Simulation summary

r²SCAN, at 300 K with vibrations gives orthorhombic vanadium monoxide (space group Pmmn, #59) a r2SCAN volume at 300 K including vibrational effects of 9.84 A^3/atom. As measured, VO (Fm-3m) has a volume of 8.74 Å³/atom (diffraction).
SevenNet-l3i5 (machine-learned potential) gives CaMgTi4O8 (space group Amm2) an isotropic shear modulus μ (Hill approximation) of 73.45 GPa, a Young's modulus (Voigt–Reuss–Hill average) of 193.9 GPa, a highest Γ-point phonon frequency of the simulation cell of 584.8 cm⁻¹, an E_mix (ref. CaTi2O4 and MgTi2O4, both Cmcm) of 5.974 meV per atom, a Hill-averaged Poisson ratio of 0.320 and a v_L (polycrystal) of 7.989 km s⁻¹.
DFT-r2SCAN predicts that monoclinic BiMgS2Br (space group C2/m, #12) has an energy offset between the first and second valence bands of 0.05 eV.
DFT-HSE06 gives triclinic C27H41NO8S (space group P1, #1) a theoretical energy gap of 4.48 eV.
MACE-MPA-0 (machine-learned potential) gives a Ti atom occupying a Ca lattice site (Ti(Ca)) (next to 3 Ca, 1 Mg and 12 Pd) in rhombohedral Ca3MgPd8 (space group R3m, #160) (1 in 12) a substitutional energy of 1.64 eV.
DFT-r2SCAN gives Na4ScPu3S8 (space group R-3m) a V/N of 22.9 A^3/atom.
DFT-r2SCAN predicts that orthorhombic BaLu2S4 (space group Pnma, #62) (at 600 K) has a lattice thermal conductivity (k_L) of 1.9 W/m-K, a κ_L (isotopically pure) of 1.9 W/m-K, a lattice thermal conductivity at a grain size of 100 nm of 1.4 W/m-K, a lattice thermal diffusivity of 1.1 mm²/s, a C_V of 1.65 MJ/(m³ K) and a heat-capacity-weighted phonon–phonon linewidth in per cent of frequency of 3.6.
DFT-r2SCAN gives ErAuPb (space group F-43m) an average Er vibrational frequency ω_av of 101 cm⁻¹, an average Au vibrational frequency ω_av of 93 cm⁻¹ and an average Pb vibrational frequency ω_av of 92 cm⁻¹.